Computed values

K2BeO2 [P2_1/c, No. 14] was studied in r2SCAN meta-GGA, where its static dielectric constant ε_0 equals 8.
In experiments on CaGeO3 (phase not stated), the static permittivity is 8.9 (ceramic, at 10 GHz). CaGeO3 [I41/a] was studied in r2SCAN meta-GGA, where its static dielectric constant ε_0 equals 10.
Mg2Ti3O8 [C2/m, No. 12] was studied in r2SCAN meta-GGA, where its static dielectric constant ε_0 equals 39.
Within HSE06 hybrid DFT, AgBiW2O8 [C2/m] is found to have a static dielectric constant ε_0 of 30.
LiHfIrGe [F-43m, No. 216] was studied in DFT (PBEsol), where its static dielectric constant ε_0 equals 27.
Mg3CdTeS3 [R3m, No. 160] was studied in DFT (PBEsol), where its static dielectric constant ε_0 equals 8.
Measurements on CuB2O4 (I-42d) find a static permittivity of 5.3 (tetragonal, ceramic, 293 K, terahertz time domain spectroscopy). CuB2O4 [I-42d, No. 122] was studied in HSE06+D3, where its static dielectric constant ε_0 equals 6.
Na5Pr4Ge4O16F [I-4, No. 82] was studied in r2SCAN meta-GGA, where its static dielectric constant ε_0 equals 13.
KGaF3 [P-1] was studied in DFT (PBEsol), where its static dielectric constant ε_0 equals 7.
Within r2SCAN meta-GGA, Sr(IO3)2·H2O [C2/c, No. 15] (remark: has imaginary modes) is found to have a static dielectric constant ε_0 of 11.
As measured, BaTe4O9 (phase not stated) has a static permittivity of 17.5 (ceramic, microwave frequency (GHz)). BaTe4O9 [C2/c, No. 15] was studied in RPBE, where its static dielectric constant ε_0 equals 20.
Cu2ZnSiTeSe3 [Cm, No. 8] was studied in r2SCAN meta-GGA, where its static dielectric constant ε_0 equals 11.